Computed values

| Compound | Space group | Case | Functional | Remark | Result | measured |
|---|---|---|---|---|---|---|
| rock-salt ZrN | Fm3̄m, cubic | (001)-plane biaxial strain: -2% | PBE | - | density of states within about 0.2 eV of the Fermi energy 0.327 states/eV per atom; average band velocity magnitude at E_F 10.15 10⁵ m/s; polarization-averaged intraband plasma energy 8.947 eV; intraband plasma energy for polarisation parallel to the basal plane 9.042 eV; Drude ħω_p (c-axis component) 8.753 eV; ⟨ρλ⟩ (orientational average) 6.523 10⁻¹⁶ Ω m² | ZrN (Fm-3m): plasma energy 7.66 eV (film, 295 K, Drude-Lorentz fit to published optical spectra) |
| Zn(OH)₂ | Pmn2₁, orthorhombic | - | r²SCAN | - | volume per atom 8.7 A^3/atom | Zn(OH)2 (P212121): volume 10.72 Å³/atom (298 K, diffraction) |
| FeNi₆In | P4/mmm, tetragonal | point defect Co_Ni (next to 4 In and 8 Ni), 16.7% Co-doped | vdW-DF2 | - | density of states within about 0.4 eV of the Fermi energy 0.905 states/eV per atom; DOS spin polarization near E_F -50.10 %; total spin magnetic moment of the cell 6.297 Bohr magnetons; largest local magnetic moment (spin contribution) 2.738 Bohr magnetons | - |
| cuprite Cu₂O | - | uniaxial strain ∥ [001]: +0.5% | rigid-ion Morse (force field) | - | volume per atom 13.0 A^3/atom | unstrained Cu2O (Pn-3m): volume 12.97 Å³/atom (diffraction) |
| ordered SnS₀.₅Se₀.₅ | Pmn2₁, orthorhombic | - | rev-vdW-DF2 | - | lattice parameter a 4.112 Å; b-axis length 11.51 Å; cell length c 4.402 Å; ρ 5.554 g/cm^3; mean NN distance 2.713 Å | - |
| Ca₃MnFe₂O₈ | Pmn2₁, orthorhombic | - | HSE06 | - | theoretical direct band gap 3.04 eV | - |
| ZrO2 | Pca21 | - | r²SCAN | - | total magnetic moment per atom 0.00 μB per atom | - |
| LaOsSn | C2/m, monoclinic | - | r²SCAN | - | volume per atom 24.6 A^3/atom | - |
| Li₂SiF₆ | P312, trigonal | - | r2SCANh | - | theoretical direct band gap 10.85 eV; ρ 2.99 g/cm^3; formation energy with respect to competing phases 23 meV per atom | Li2SiF6 (hexagonal, P321): density 2.8 g/cm³ |
| Li₂TiO₃ | Pmmn, orthorhombic | - | HSE06 | - | total magnetic moment per atom 0.00 μB per atom | - |
| marcasite FeS₂ | Pnnm, orthorhombic | - | GLLB-SC | doubtful | conduction-band effective mass 1.45 m_0 | - |
| rock-salt SrTe | - | - | HSE06 | - | theoretical lowest direct bandgap 3.316 eV | smallest direct gap 3.6 eV (optical spectroscopy) |
| TaVC2 | P3m1 | on the lattice of TaSiC2 | PBEsol | - | bulk resistivity × MFP, basal plane 13.22 10⁻¹⁶ Ω m²; product of resistivity and electron mean free path along the c direction 4.988 10⁻¹⁶ Ω m² | - |
| Cs₂Po | Fm3̄m, cubic | - | r2SCAN+rVV10 | - | volume per atom 61.5 A^3/atom | - |
| TlAg2AuTe2 | C2/m | - | r2SCAN+rVV10 | - | ρ 9.38 g/cm^3; formation energy with respect to competing phases 32 meV per atom; cohesive energy (E_coh) 3.05 eV per atom | - |
| Ta₃Sn | Pm3̄n, cubic | - | PET-MAD-S 1.6 (machine-learned potential) | - | wavenumber of the lowest-lying optical phonon at the Brillouin zone centre (negative if imaginary) 59.53 cm⁻¹ | - |
| NbNSe | Pmmn, orthorhombic | - | r²SCAN | - | formation energy per atom -0.96 eV per atom | - |
| NiB | Cmcm, orthorhombic | (100)-plane biaxial strain: -2.4% | PBEsol | - | lattice parameter a 2.976 Å; b-axis length 7.131 Å; cell length c 2.897 Å; ρ 7.509 g/cm^3; mean NN distance 1.889 Å; shortest bond length from B to its first coordination sphere 1.752 Å | NiB (oC8, Cmcm): a = 2.93 Å (on the paper's own axes); unstrained NiB (CrB type, Cmcm): density 7.13 g/cm³ |
| VCl₂ | Fm3̄m, cubic | - | PBEsol | - | total magnetic moment per atom 1.00 μB per atom | - |
| Li2FeS2 | P3m1 | - | r2SCAN+rVV10 | the magnetic order is undecided | site magnetic moment (max.) 3.19 Bohr magnetons; magnetization 0.00 T | - |
| Na₂RhO₃ | C2/m, monoclinic | - | r²SCAN | the magnetic order is undecided | site magnetic moment (max.) 0.49 Bohr magnetons; magnetization 0.18 T; abs((N_↑ − N_↓)/(N_↑ + N_↓)) at E_F 100 %; energy change from FM to the most stable non-FM ordering 0.0 meV per magnetic atom | - |
| Rb2K2Au9 | R-3m | - | r²SCAN | - | volume per atom 25.4 A^3/atom | - |
| Li3FeO4 | Cmmm | - | r2SCAN+U | - | formation energy per atom -1.73 eV per atom | - |
| CaZn₂P₂ | P3̄m1, trigonal | at 10 gigapascals | PBEsol | - | theoretical lowest direct bandgap 1.245 eV | - |